[DFT-r2SCAN] Au2CaSrGe2 (space group P-3m1): magnetisation μ0M = 0.078 T, spin polarization at the Fermi level = -24 %
[r2SCAN+U] Np3CdK4O12 (space group Im-3m): calculated VBM–CBM gap = 2.23 eV
[DFT-HSE06] OsNiRaO6 (space group P312): largest magnitude of the magnetisation integrated over one Ni-centred atomic sphere = 1.68 μB
[r2SCAN+rVV10 with HSE06 band edges] cinnabar HgTe, Hg self-interstitial, in the growth environment that most promotes this defect (remark: further charges may be stable): defect formation energy of the +2 charge state for EF at the valence band edge = -0.23 eV, defect formation energy of the +1 charge state for EF at the valence band edge = 0.70 eV, defect formation energy of the 0 charge state for EF at the valence band edge = 1.65 eV
[DFT-HSE06] (103) FeCuLuBaO5 surface (space group P4mm), O termination above Cu, a half layer of O and LuO, from the bulk band edges: CBM depth below vacuum = 3.72 eV
[r2SCAN+rVV10] (NS2)(AsF6) (space group C2/m): closest N–S contact distance = 1.49 Å, closest As–F contact distance = 1.74 Å
[r2SCAN+U+rVV10 shifted to the HSE06 gap] WCs2Br4F2 (space group I4/mmm): no(589 nm) = 1.94, refractive index at 589 nm for light polarized along c = 1.78
[DFT-PBEsol] FeBiO3 (space group R3m): magnetic moment = 0.65 μ_B/atom; vs expt.: FeBiO3 (perovskite): saturation moment per atom 0.01 μB (in a saturating field, 5 K, weak ferromagnetism of canted antiferromagnet, epitaxial film, SQUID magnetometry)
[DFT-r2SCAN] CoPd4In (space group Cmmm), on the lattice of AuPd4In: average distance from each atom to its closest neighbor = 2.742 Å, average nearest-neighbor distance at the 12-coordinate Co site = 2.813 Å
[DFT-r2SCAN] Co2CaSiP (space group I4mm): Co 3d PDOS per atom integrated over occupied states = 8.0, EF-referenced center of mass of the occupied Co 3d partial DOS = -2.17 eV, Si 3p PDOS per atom integrated over occupied states = 3.2, EF-referenced center of mass of the occupied Si 3p partial DOS = -3.71 eV, P 3p PDOS per atom integrated over occupied states = 3.9, EF-referenced center of mass of the occupied P 3p partial DOS = -4.70 eV
[DFT-r2SCAN] CoMoV2 (space group P4/mmm): wavelength of the dip in R(λ) = 440 nm, reflectivity at the dip wavelength = 57 %
[DFT-r2SCAN] AuAgLa2 (space group P21/m): Bader partial charge averaged over La sites = 1.38 e, Bader partial charge averaged over Ag sites = -1.18 e, Bader partial charge averaged over Au sites = -1.57 e
[DFT-HSE06] tetragonal WO3 (space group P4/nmm): mean atomic volume = 13.9 A^3/atom; vs expt.: volume 13.83 Å³/atom (diffraction)
[a learned potential] amorphous As40Te48.6S11.4: volumetric mass density = 5.057 g/cc, number density (ρN) = 31.842 atoms/nm³, mean number of nearest neighbours per atom = 2.529
[DFT-r2SCAN] Zn6HfSc2 (space group P6/mmm): μ_Sc = 0.10 μB, μ_Hf = 0.22 μB
[DFT-r2SCAN] Os4CeB4 (space group P42/n), at T = 600 K: κL ∥ a (within one 100 nm grain) = 3.6 W/m·K, b-axis κph within one 100 nm crystallite = 3.6 W/m·K, lattice thermal conductivity κL of an individual 100 nm crystallite along the c axis = 8.0 W/m·K
[r2SCAN+rVV10] MoNbInO7 (space group P21/m): bulk modulus B = 104 GPa
[DFT-PBEsol] ZnMnY2C (space group P4/mmm): magnetic moment = 0.17 μ_B/atom
[DFT-r2SCAN] G-phase Ni16Nb6Si7: mean atomic volume = 12.0 A^3/atom
[DFT-r2SCAN] Al8Mn4Eu (space group I4/mmm): magnetic moment = 0.36 μ_B/atom
[r2SCAN+rVV10 and r2SCAN] Mg2CdSe3 (space group Cc): effective LO phonon energy ħω_LO = 33 meV
[DFT-r2SCAN] In3Ir2Hf3 (space group P-62m): R(450 nm) = 53 %, R(550 nm) = 58 %, R(633 nm) = 57 %, R(650 nm) = 57 %
[DFT-r2SCAN] Pd3Mg2 (space group P4/mmm): ε″ (interband, 3 eV) = 7.8, ε″ (interband, 5 eV) = 4.5
[DFT-r2SCAN] (111) Hg2Sb2O7 pyrochlore surface (remark: may be polar): surface energy σ = 1.41 J/m2